## Fe-alloyed AuSn (Fe site fraction 1/10 on the Au sublattice)
r2SCAN results
volume change vs. the unreacted elements: 1.35 %
Δ_fH: -0.154 eV/atom
E(compound) − E(competing phases): 0.026 eV/atom

## C28H12F2I2N4S12 in P-1
r2SCAN+rVV10 results
distance to the convex hull: 403 meV per atom
cohesive energy of the solid: 4.92 eV atom⁻¹
DOS at E_F: 0.10 per eV per atom
bare linear specific-heat coefficient γ_b: 13.8 mJ/(mol K²)
ρ: 2.15 g/cc
energy of formation including the spin-orbit interaction: 0.157 eV atom⁻¹

## Al1 Y3 Zn3 in C2/m
r2SCAN results
distance to the convex hull: 37 meV per atom
cohesive energy of the solid: 3.32 eV atom⁻¹
DOS at E_F: 0.84 per eV per atom
bare linear specific-heat coefficient γ_b: 13.79 mJ/(mol K²)
ρ: 5.20 g/cc

## Cr1 Hf1 N1 in P4/nmm, (1 0 0) face, film 7.7 angstroms in thickness
PBEsol+DMFT results
linear specific heat coefficient γ: 17.853 mJ/(mol K²)

## Ag2 Ge1 Ra1 S4 in I222, element: Ge
r2SCAN+rVV10, harmonic, at constant volume results
r²SCAN-calculated harmonic lattice heat capacity C_v at 298 K: 184.8 J/(mol K)

## delafossite PdCoO2 in R-3m, -1% uniaxial strain along [0001]
PBEsol+DMFT results
linear specific heat coefficient γ: 1.388 mJ/(mol K²)
experimental value: unstrained PdCoO2 (R-3m): Sommerfeld coefficient 1.28 mJ/(mol K²)

## Mn1 O8 Se2 Sr1 in R-3
r2SCAN+U results
constant-volume heat capacity at 50 K: 56 J/(mol K)
constant-volume heat capacity at 100 K: 116 J/(mol K)
constant-volume heat capacity at 200 K: 186 J/(mol K)
constant-volume heat capacity at 298 K: 223 J/(mol K)
constant-volume heat capacity at 600 K: 272 J/(mol K)
constant-volume heat capacity at 1000 K: 289 J/(mol K)

## Ba2CuO3 in Immm
PBEsol+DMFT results
linear specific heat coefficient γ: 1.968 mJ/(mol K²)

## Cu1 Fe1 O8 P2 in P1
r2SCAN+U results
distance to the convex hull: 113 meV per atom
DOS at E_F: 0.14 per eV per atom
bare linear specific-heat coefficient γ_b: 4.1 mJ/(mol K²)
ρ: 3.64 g/cc

## Cu4 Ni1 Rh1 in P4/mmm, (1 1 0) face, film 3.6 angstroms in thickness
PBEsol+DMFT results
linear specific heat coefficient γ: 37.398 mJ/(mol K²)

## Ga4 Nb3 in Immm
PBEsol+DMFT results
linear specific heat coefficient γ: 7.861 mJ/(mol K²)

## Pb2SbI in R-3m
r2SCAN results
wavenumber of the lowest-lying optical phonon at the Brillouin zone centre (negative if imaginary): 39.43 1/cm
mean linear thermal expansivity at room temperature: 21.65 10⁻⁶/K
average Grüneisen parameter at room temperature: 1.909
isobaric heat capacity C_p at room temperature: 102.44 J/(mol K)
S at 298.15 K: 224.96 J/(mol K)

## Au3 Ba5 Sr1 in P2/m
r2SCAN results
distance to the convex hull: 0.0 meV per atom
cohesive energy of the solid: 3.04 eV atom⁻¹
DOS at E_F: 0.76 per eV per atom
bare linear specific-heat coefficient γ_b: 16.20 mJ/(mol K²)
ρ: 5.25 g/cc
energy of formation including the spin-orbit interaction: -0.566 eV atom⁻¹

## Ba4ZnO in Cmcm
r2SCAN results
distance to the convex hull: 48 meV per atom
cohesive energy of the solid: 3.03 eV atom⁻¹
DOS at E_F: 0.57 per eV per atom
bare linear specific-heat coefficient γ_b: 8.10 mJ/(mol K²)
ρ: 3.89 g/cc

## Mg2CoGa8 in P4/mmm
r2SCAN results
distance to the convex hull: 76 meV per atom
cohesive energy of the solid: 2.88 eV atom⁻¹
DOS at E_F: 0.35 per eV per atom
bare linear specific-heat coefficient γ_b: 9.0 mJ/(mol K²)
ρ: 6.05 g/cc

## Au8 Ga2 Mg1 in P-1
r2SCAN results
distance to the convex hull: 19 meV per atom
cohesive energy of the solid: 3.38 eV atom⁻¹
DOS at E_F: 0.22 per eV per atom
bare linear specific-heat coefficient γ_b: 5.7 mJ/(mol K²)
ρ: 14.89 g/cc
energy of formation including the spin-orbit interaction: -0.223 eV atom⁻¹